Calculated properties

r²SCAN and r²SCAN+rVV10 run on TeO2 (tellurium(IV) oxide) in P-1 finished: static ε_r = 21.8 [experiment: TeO2 (P41212): static permittivity = 23.44 (single crystal)]
r²SCAN run on BaSrO2 in R-3m finished: static ε_r = 28.7
r²SCAN run on K3O8P2Tm in P21/m finished: static ε_r = 8.7
PBE0 run on DyGG garnet finished: static ε_r = 12.6 [experiment: static permittivity = 12.36 (two-terminal capacitance at 1 MHz)]
r²SCAN run on AlInO3 in R3c, (10-10)-plane biaxial strain: -2% finished: static ε_r = 13.0
RPBE run on BaGa2Ge2O8 in P21/c finished: static ε_r = 8.6 [experiment: static permittivity = 7 (P21/a, ceramic, at ~13 GHz, 98% dense)]
r²SCAN run on O6PtSr4 in R-3c finished: static ε_r = 14.0
r²SCAN run on N5PRb2 in Fmmm finished: static ε_r = 6.1
r²SCAN run on Lu3Y13O24 in C2 finished: static ε_r = 12.8
r²SCAN run on CuDy3S7Sn in P63 finished: static ε_r = 15.3
r²SCAN+D3(BJ)-ATM run on Fr2RbH3 in I4/mmm finished: static ε_r = 9.8
r²SCAN run on Li2HfF6 in P-31m finished: static ε_r = 8.5
r²SCAN+U and r²SCAN+U+rVV10 run on C4H14N2O10Te2V2 in P-1 finished: static ε_r = 9.5
r²SCAN run on YAgSe2 in P-421m finished: static ε_r = 17.1
r²SCAN run on bixbyite indium sesquioxide in Ia-3 finished: static ε_r = 10.5
r²SCAN run on AlF6Rh in R-3, +3% [1-100] uniaxial strain, lateral dimensions fixed finished: static ε_r = 5.0